DFT results

We ran r2SCAN meta-GGA on TiSi2-type RuAl2 and found that its calculated least direct gap is 1.32 eV.

We ran HSE06 hybrid DFT on Ag3Sb2F18 (P21/c) and found that its calculated least direct gap is 2.47 eV and its calculated band gap with spin-orbit coupling is 2.44 eV.

When BaSr5S6 (C2/m, monoclinic) is calculated with HSE06 hybrid DFT, the calculated least direct gap is 3.74 eV and the calculated band gap with spin-orbit coupling is 3.32 eV.

When AcCu2GaS4 (I222, orthorhombic) is calculated with HSE06 hybrid DFT, the calculated least direct gap is 1.63 eV, the calculated band gap with spin-orbit coupling is 1.61 eV and the calculated least direct gap with spin-orbit coupling is 1.64 eV.

We ran HSE06 hybrid DFT on Rb2K5O2I3 (I4/mmm, tetragonal) and found that its calculated least direct gap is 2.40 eV, its calculated band gap with spin-orbit coupling is 2.39 eV and its calculated least direct gap with spin-orbit coupling is 2.39 eV.

We ran HSE06 hybrid DFT on PbPtBr6 (C2/c) and found that its calculated least direct gap is 2.53 eV, its calculated band gap with spin-orbit coupling is 2.41 eV and its calculated least direct gap with spin-orbit coupling is 2.43 eV.

We ran HSE06 hybrid DFT on C5H18CeClO10 (P-1, triclinic) and found that its calculated least direct gap is 4.47 eV.

We ran r²SCAN+U on Ba2Cu3O4F2 (I4/mmm, tetragonal) and found that its calculated least direct gap is 1.85 eV.

When Fe3RuS8 (P2/m, monoclinic) is calculated with HSE06 hybrid DFT, the calculated least direct gap is 2.70 eV and the calculated band gap with spin-orbit coupling is 2.13 eV.

When NaGeAs3 (P21/m) is calculated with HSE06 hybrid DFT, the calculated least direct gap is 0.93 eV and the calculated band gap with spin-orbit coupling is 0.78 eV.

When C4H16Cd2O15S (C2/c, monoclinic) is calculated with HSE06 hybrid DFT, the calculated least direct gap is 6.49 eV and the calculated band gap with spin-orbit coupling is 6.45 eV.

We ran HSE06 hybrid DFT on ScBe4C2N (R3m, rhombohedral) and found that its calculated least direct gap is 2.70 eV.

When Ca2InS4 (P-1, triclinic) is calculated with HSE06 hybrid DFT, the calculated least direct gap is 2.71 eV and the calculated band gap with spin-orbit coupling is 2.71 eV.

We ran HSE06 hybrid DFT on Cd2SiO4 (Pnma, orthorhombic) and found that its calculated least direct gap is 3.35 eV, its density is 5.73 g/cm³ and its energy above competing phases is -18 meV/atom.

We ran r²SCAN+rVV10 on Ag2HgGeTeS3 (Cm, monoclinic) and found that its calculated least direct gap is 0.32 eV and its calculated band gap with spin-orbit coupling is 0.23 eV.

We ran HSE06 hybrid DFT on MgMnO2 (Fd-3m, cubic) and found that its calculated least direct gap is 3.58 eV.

When CsSmS2 (P63/mmc, hexagonal) is calculated with HSE06 hybrid DFT (remark: 4f levels left out), the calculated least direct gap is 3.57 eV.

We ran HSE06 hybrid DFT on β-NaVO3 (Pnma, orthorhombic) and found that its calculated least direct gap is 4.71 eV. Measurements on NaVO3 (C2/c) find a band gap of 3.1 eV (powder, 295 K, diffuse reflectance).

When Sr2InNbO6 (C2/m, monoclinic) is calculated with HSE06 hybrid DFT, the calculated least direct gap is 5.17 eV and the calculated band gap with spin-orbit coupling is 5.16 eV.

When C10H18CuN4O14P4 (P-1, triclinic) is calculated with HSE06 hybrid DFT, the calculated least direct gap is 3.93 eV.

When Na2BaTi2Si4O14 (Ima2, orthorhombic) is calculated with HSE06 hybrid DFT, the calculated least direct gap is 5.35 eV and the calculated band gap with spin-orbit coupling is 5.33 eV.

We ran r²SCAN+rVV10 on Tl3BiO3 (P21/m, monoclinic) and found that its calculated least direct gap is 1.36 eV and its calculated band gap with spin-orbit coupling is 1.16 eV.

When TlCaSbI6 (P312) is calculated with r²SCAN+rVV10, the calculated least direct gap is 2.45 eV and the calculated band gap with spin-orbit coupling is 1.75 eV.

We ran HSE06 hybrid DFT on NbTeS4 (P-1, triclinic) and found that its calculated least direct gap is 1.18 eV, its calculated band gap with spin-orbit coupling is 1.06 eV and its calculated least direct gap with spin-orbit coupling is 1.21 eV.